First-principles data

* Ba4LaO(BO3)3 in Cm: r2SCAN bulk modulus 78 GPa
* tetragonal Co4RhGa5 in P4/mmm: r2SCAN bulk modulus 191 GPa
* monoclinic Gd3ScO6 in P2_1/c: r2SCAN bulk modulus 157 GPa
* pseudobrookite Sc2TiO5: r²SCAN+U bulk modulus 176 GPa
* orthorhombic VFe4Ni3 in Immm: r2SCAN bulk modulus 183 GPa
* hexagonal Ta2Ni3Al in P6_3/mmc: EAM (force field) bulk modulus 144 GPa
* orthorhombic cobalt digermanide in Cmce: r2SCAN bulk modulus 145 GPa
* rocksalt baria in Fm-3m: PBEsol bulk modulus 78 GPa; vs experiment: bulk modulus = 75.4 GPa (rock salt, 298 K, adiabatic, Hill average of single-crystal constants, ultrasonic pulse)
* monoclinic SrH4O2BrCl in Cm: HSEsol bulk modulus 10 GPa
* Li2CaPbBr6 in R3: PBEsol bulk modulus 22 GPa
* Mg2ZnS3 in Cc: r²SCAN+rVV10 bulk modulus 67 GPa
* cubic ruthenium diselenide: r2SCAN bulk modulus 149 GPa
* hexagonal Mn5FeGe3 in P6_3/mcm: r2SCAN bulk modulus 93 GPa
* triclinic Ta2NbMn9 in P1: r2SCAN bulk modulus 100 GPa
* hexagonal cadmium(II) selenide: B3LYP bulk modulus 44 GPa; vs experiment: bulk modulus = 53 GPa (wurtzite)
* tetragonal PdNi2Tl in P4/mmm: PBEsol bulk modulus 165 GPa
* orthorhombic CuAl in Pmma: r2SCAN bulk modulus 133 GPa
* hexagonal NaSm3SiS7 in P6_3: r2SCAN bulk modulus 71 GPa
* gray As in R-3m: AM05 bulk modulus 52 GPa; vs experiment: bulk modulus = 59 GPa
* Ag5Ge2O6 in P-31m: r2SCAN bulk modulus 157 GPa
* rhombohedral CdHg3SeS3 in R3m: PET-MAD-S 1.6 (machine-learned potential) bulk modulus 53 GPa
* orthorhombic sodium iron(II) phosphate in Pna2_1: r²SCAN+U bulk modulus 52 GPa
* orthorhombic Zr3SiN in Cmcm: r2SCAN bulk modulus 170 GPa
* cubic NaBaScWO6 in F-43m: MACE-MPA-0 (machine-learned potential) bulk modulus 140 GPa